| crystal | space group | system | lab value | theory | remark | result |
|---|---|---|---|---|---|---|
| AlB2-type TiB2 | P6/mmm | at 1.5 GPa | - | r²SCAN | - | resistivity times mean free path, ρλ (along c) 27.65 10⁻¹⁶ Ω m² |
| ordered Hf<sub>0.75</sub>Ti<sub>0.25</sub>O<sub>2</sub> | I-42m | neutral hydrogen in an interstitial position (H<sub>i</sub>), 24-atom cell, chemical potentials of the pure elements | - | PBEsol | - | defect formation energy 1.95 eV |
| WGeSi(100) slab | I4mm | 4.9 Å thick layer | - | r²SCAN+SOC | doubtful: it includes the strain energy of another functional's geometry | surface energy 2.24 J/m2 |
| La<sub>2</sub>O<sub>2</sub>S | Amm2 | - | La2O2S (hexagonal, P-3m1): density = 5.75 g/cm³ | r²SCAN | - | density 5.37 g/cm³; energy above competing phases 76 meV/atom |
| Pt<sub>6</sub>YbTmB<sub>2</sub> | P4mm | - | - | PBE | 4f moments left out | net moment 0.03 μB/atom |
| V<sub>2</sub>O<sub>5</sub> | P4/n | - | - | PBE0 | - | net moment 0.00 μB/atom |
| InAlI4 | I41/a | - | - | r²SCAN+rVV10 | - | volume 40.3 Å³/atom |
| Mg<sub>4</sub>KAsP<sub>2</sub> | R-3m | start: r²SCAN | - | GW (G₀W₀@r²SCAN) | - | theoretical band gap 2.55 eV |
| CoVO<sub>5</sub>P | C2/c | - | - | r²SCAN | - | largest atomic moment 2.56 μB; magnetisation 0.13 T; lead of parallel spins over the best other order -28 meV per magnetic atom |
| La<sub>2</sub>O<sub>2</sub>CN<sub>2</sub> | Fmmm | - | - | HSE06 | - | theoretical least direct gap 3.73 eV |
| AgRh<sub>3</sub> | P4/mmm | - | - | PBE | - | lowest optical phonon at the zone centre (negative if imaginary) 95.59 cm⁻¹ |
| Ru<sub>4</sub>LaCaSi<sub>4</sub> | P4/mmm | - | - | r²SCAN+rVV10 | - | net moment 0.00 μB/atom |
| NaZnO<sub>3</sub>H<sub>3</sub> | P4<sub>2</sub>bc | - | - | r²SCAN | - | density 3.05 g/cm³; energy above competing phases -7 meV/atom; cohesive energy 3.63 eV/atom |
| BaPtSn | P-6m2 | - | - | r²SCAN | - | energy of formation -0.84 eV/atom |
| NbTaC | P3m1 | (1,1) superlattice | - | AM05 | - | density of states within about 0.4 eV of the Fermi level 0.385 states/eV per atom; Drude plasma energy (mean over directions) 3.033 eV; Drude plasma energy (in the basal plane) 2.970 eV; Drude plasma energy (along c) 3.154 eV; resistivity times mean free path, ρλ (mean over directions) 26.60 10⁻¹⁶ Ω m²; resistivity times mean free path, ρλ (in the basal plane) 27.37 10⁻¹⁶ Ω m² |
| Al<sub>3</sub>Cu(111) slab | Pm-3m | 9.0 Å thick layer | - | PBEsol | - | theoretical band gap 0.00 eV |
| GaBe<sub>4</sub>NTe<sub>4</sub> | I-4 | - | - | r²SCAN | - | shear modulus 42 GPa; Young's modulus 103 GPa |
| BSF | P-3m1 | - | - | rev-vdW-DF2 | - | density 2.45 g/cm³ |
| TlSCN | R3m | - | - | r²SCAN | - | net moment 0.00 μB/atom |
| TiCu<sub>2</sub>Tl<sub>2</sub>Se<sub>4</sub> | P4<sub>2</sub>/mcm | - | - | r²SCAN | - | density 6.74 g/cm³; energy above competing phases -42 meV/atom; cohesive energy 3.70 eV/atom |
| NiPrH<sub>2</sub>(010) slab | Cmcm | - | - | r²SCAN | - | work function 2.75 eV |
| VNiF<sub>8</sub> | C2/m | - | - | r²SCAN+U | - | density 3.59 g/cm³; energy above competing phases 110 meV/atom |
| zinc blende ZnS | F-43m | -0.8% [111] uniaxial strain | unstrained ZnS (F-43m): volume = 19.09 Å³/atom (diffraction) | PET-OMAD-S (machine-learned potential) | - | volume 19.1 Å³/atom |
| ordered K<sub>0.5</sub>Na<sub>2</sub>Li<sub>0.5</sub>Bi | R-3m | - | - | r²SCAN+rVV10 | - | density 4.17 g/cm³; energy above competing phases 62 meV/atom; cohesive energy 2.00 eV/atom |
| W<sub>2</sub>NbHSe<sub>6</sub> | Cm | - | - | evGW0 | - | theoretical band gap 1.11 eV |
| PdK<sub>2</sub>Sb<sub>2</sub> | Cmcm | - | - | r²SCAN+rVV10 | - | lowest optical vibration at Γ 33 cm⁻¹; highest vibration at Γ, with the longitudinal shift 233 cm⁻¹ |
| BiPoI | P3m1 | - | - | r²SCAN+rVV10 | - | net moment 0.00 μB/atom |
| wolframite-type NbScO<sub>4</sub> | - | - | - | r²SCAN | - | net moment 0.00 μB/atom |
| YNaS<sub>2</sub> | R-3m | - | - | GW (G₀W₀@PBE) | - | theoretical smallest direct gap 4.549 eV |
| SrMg2Sb2 | P-3m1 | - | volume = 29.96 Å³/atom (diffraction) | r²SCAN | - | volume 30.4 Å³/atom |
| AlTlO<sub>2</sub> | Pnma | - | - | HSE06 | - | theoretical band gap 3.59 eV |
| Li<sub>7</sub>NH<sub>4</sub> | I4/mmm | - | - | r²SCAN | - | shear modulus 31 GPa; Young's modulus 73 GPa |